First-principles data

1. AlPt2Fe2 in C2/m: EAM (force field) volume 13.3 Å^3/atom
2. GeTe2O6 in P21/c: r2SCAN meta-GGA volume 15.3 Å^3/atom [expt.: volume 14.81 Å³/atom (293 K, diffraction)]
3. Pt8Zr in I4/mmm: EAM (force field) volume 16.0 Å^3/atom
4. RhScLiSb in F-43m: DFT (PBEsol) volume 16.1 Å^3/atom